B2 RhSc by rev-vdW-DF2 → volume 16 Å³/atom [experiment: volume = 16.45 Å³/atom (diffraction)]
Cd2OS (space group Cmc21) by r²SCAN+SOC (remark: The undoped crystal's own electrons and holes change the coefficient by 10 μV/K or more up to 10¹⁸ per cm³ at 600 K and up to 10¹⁹ at 900 K, and the second set's often at heavier doping and lower temperature too. Those values, of which some even have their sign reversed, hang on the gap, and on giving electrons and holes the same relaxation time. r2SCAN usually makes a gap too narrow. HSE06 gives these bands a gap of 1.06 eV) → undoped conductivity over relaxation time (c, 300 K) 0.00023 ×10¹⁸ per Ω m s, undoped conductivity over relaxation time (c, 600 K) 0.062 ×10¹⁸ per Ω m s, undoped conductivity over relaxation time (c, 900 K) 0.48 ×10¹⁸ per Ω m s
CoFCl (space group P21/m), sheet, 1 layer by HSE06 → magnetic moment 1.0 μB/atom
Ti4ZnGa3 (space group Fmmm) by r2SCAN → states at the Fermi level 0.67 per eV per atom
SnPd$_{4}$Sb$_{12}$ (space group No. 204) by r²SCAN+rVV10 → volume 25 Å³/atom
MgB (space group No. 166) by r²SCAN+rVV10 → bulk modulus 96 GPa
Co$_{3}$YP$_{2}$ (space group No. 59), (011) surface, CoP-terminated, with Co beneath by r2SCAN → surface energy 2.0 J/m2
AgCuTiTe3 (space group C2/m) by HSE06 → calculated least direct gap 0.77 eV
Ga$_{2}$PtNb (space group No. 123) by r2SCAN → unscreened plasma energy of free electrons 5.10 eV, least unscreened plasma energy over polarisations 4.79 eV, lowest plasmon 17.23 eV, sunlight absorbed by an opaque piece 45 %, daylight through a 10 nm film 23 %, width of hyperbolic range 0.00 eV
Co$_{3}$RuNb$_{2}$ (space group No. 166) by PBEsol → lattice constant a 4.740 Å, lattice constant c 11.97 Å, density 9.914 g/cm³, mean distance to the nearest neighbour 2.517 Å, mean distance from Co to its 6 nearest neighbours 2.387 Å
CrLiGe$_{2}$O$_{6}$ (space group No. 14) by vdW-DF-cx → spin moment of Cr 2.30 μB [experiment: ordered moment = 2.33 μB (for Cr)]
KTl(CN)$_{4}$ (potassium tetracyanothallate(III)) (space group No. 88) by HSE06 → calculated band gap 7.1 eV
eskolaite (chromia), neutral O-site vacancy, O-rich by r²SCAN+U → change of net moment 0.0 μB
RhCuSiS$_{4}$ (space group No. 74) by r2SCAN → bulk modulus 115 GPa
YPt$_{3}$(111) on top of SnS$_{2}$(0001) by r²SCAN+rVV10 with HSE06 band edges (remark: this method failed a lab check: a barrier's change between two metals on one substrate) → electron barrier 0.30 eV, hole barrier 1.98 eV
PuPa$_{2}$Sr$_{3}$P$_{6}$ (space group No. 12) by r²SCAN+rVV10 → site moments (Pa) 0.18 μB, site moments (Pu) 4.75 μB
Ga$_{3}$Zn$_{2}$Ba$_{4}$ (space group No. 12) by r2SCAN → elastic constant (C46) -0.5 GPa
Y6BiAs3Se2 (space group C2/m) by r²SCAN+rVV10 → volume 25 Å³/atom
NpSm$_{3}$K$_{4}$S$_{8}$ (space group No. 166) by r²SCAN+rVV10 (remark: 4f levels left out) → energy above hull 0.0 meV/atom, density 4.28 g/cm³, net moment without 4f moments 4 μB per formula unit, formation energy with spin-orbit coupling -2.095 eV/atom
1L GaTe contacted by ZrSiS by r²SCAN+rVV10 → unrelaxed work of separation 0.289 J/m², spacing 3.29 Å, work function of the contact 4.81 eV, change of vacuum level on adding the sheet -0.123 eV
ZnRh$_{2}$Mo (space group No. 123) by r2SCAN → field gradient Vzz (Zn) -0.29 ×10²¹ V/m², field gradient's asymmetry (Zn) 0.00, quadrupole coupling size (Zn) 0.852 MHz, highest NQR line (Zn) 0.255 MHz
CsKIn2I8 (space group R-3) by r²SCAN+rVV10 → electron density of states mass 0.65 m_e, effective density of conduction states at 300 K 1.3e+19 per cm³, distance to the next conduction band 0.26 eV, hole mass 3.7 m_e, hole density of states mass 6.6 m_e, effective density of valence states at 300 K 4.2e+20 per cm³
USr$_{2}$Tl$_{3}$Te$_{6}$ (space group No. 12) by r²SCAN+rVV10 → nearest neighbours (U–Te) 3.01 Å, nearest neighbours (Sr–Te) 3.29 Å, nearest neighbours (Tl–Te) 3.37 Å
WNb$_{3}$HfC$_{5}$ (space group No. 160), Zr-for-Hf substitution, 1 in 4 by r2SCAN → lattice constant a 3.178 Å, lattice constant c 38.85 Å, mean distance from the doped site to its 6 nearest neighbours 2.307 Å, change in volume per atom 0.341 %